| formula | space group | system | experimental value | functional | remark | result |
|---|---|---|---|---|---|---|
| Rh2O3(II)-type chromic oxide | - | - | Cr2O3 (R-3c): volume 9.64 Å³/atom (diffraction) | r2SCAN+U | - | atomic volume 9.4 Å3/atom |
| Pb<sub>3</sub>CdSn<sub>3</sub>Te<sub>7</sub> | P1 | neutral point defect V<sub>Sn</sub> (site 2 of 3), cell size N<sub>atoms</sub> = 28 | - | SOGGA | - | calculated widest DOS gap near the Fermi level E<sub>F</sub> 0.385 eV; calculated E<sub>LUMO</sub> − E<sub>HOMO</sub> 0.000 eV |
| K<sub>2</sub>Pd<sub>3</sub>Se<sub>4</sub> | Fmmm | - | - | r2SCAN | - | conduction-band effective mass 0.60 mₑ |
| Hf4ZrSSe9 | P3m1 | neutral Se vacancy (site 3 of 9), 45-atom cell, from the pure elements | - | PBEsol | doubtful: it includes the strain energy of another functional's geometry | formation enthalpy 3.51 eV |
| La4Rh2Au5 | P2/m | - | - | r2SCAN | - | plasma frequency ω<sub>p</sub> 2.79 eV; root-mean-square Fermi velocity 4.11 ×10⁵ m/s; ρ·λ 28.3 ×10⁻¹⁶ Ω m²; lowest plasma frequency ω<sub>p</sub> 2.23 eV; ħω_p (max) 3.43 eV; ρ × λ (best axis) 21.2 ×10⁻¹⁶ Ω m² |
| LaAuO<sub>2</sub> | R-3m | (0001) plane strained biaxially by +1% | - | r2SCAN | - | lowest zone-centre optic mode frequency (negative when imaginary) 80.93 cm-1 |
| ThOsSi3 | I4mm | - | - | r2SCAN | metallic, and in good metals electrons carry most of the heat | Pugh's ratio B/G 1.89; longitudinal sound velocity 5.07 km/s; transverse elastic wave velocity v<sub>t</sub> 2.82 km/s; average sound velocity 3.14 km/s; Debye temperature 357 K; minimum lattice thermal conductivity κ<sub>min</sub> 0.87 W/m-K |
| Hf<sub>3</sub>V<sub>8</sub>Mn | P-4m2 | - | - | PBEsol | - | atomic volume 15.0 Å3/atom |